Calculated properties

Q: What does r²SCAN give for CrMnIrSi (F-43m)?
A: The E_form is -0.47 eV per atom.

Task: estimate the GGA-PBEsol result for InGa4N3As2 (R3m).
Answer: E_form -0.10 eV per atom

Task: estimate the r²SCAN result for hcp zinc.
Answer: E_form 0.00 eV per atom

Task: estimate the LDA result for Cu3Pt (Pm-3m).
Answer: E_form -0.11 eV per atom
Experimentally, it has a formation enthalpy of -43.2 kJ/mol.

Task: estimate the r²SCAN+rVV10 result for CaBi3Se6 (P21/m).
Answer: E_form -0.71 eV per atom

Task: estimate the r²SCAN result for Cu2AuGa (I-4m2).
Answer: E_form -0.10 eV per atom

Task: estimate the r²SCAN result for BaAu12Ga6 (R-3m).
Answer: E_form -0.23 eV per atom

Task: estimate the GGA-PBEsol result for ZnHg6Te7 (R3m).
Answer: E_form -0.17 eV per atom

Task: estimate the r²SCAN+rVV10 result for C12H13NO4S (P-1).
Answer: E_form -0.26 eV per atom

Q: What does PET-MAD-S 1.6 (machine-learned potential) give for SnSi5C6 (P-4m2)?
A: The E_form is -0.09 eV per atom.

Task: estimate the r²SCAN result for In3Ga (P4/mmm).
Answer: E_form 0.06 eV per atom

Task: estimate the PET-OMat-S (machine-learned potential) result for ZrSnS2Se2 (P-3m1) (remark: doubtful: it includes the strain energy of another functional's geometry).
Answer: E_form -0.86 eV per atom

Task: estimate the r²SCAN+U result for murdochite-type Ni6MnO8 (Fm-3m).
Answer: E_form -1.37 eV per atom

Task: estimate the r²SCAN result for Mg3In2Sn2 (C2/m).
Answer: E_form -0.08 eV per atom

Task: estimate the r²SCAN result for AgCuCdSiS4 (I-4).
Answer: E_form -0.60 eV per atom

Q: What does r²SCAN give for Mg7In2Ga2 (C2/m)?
A: The E_form is -0.08 eV per atom.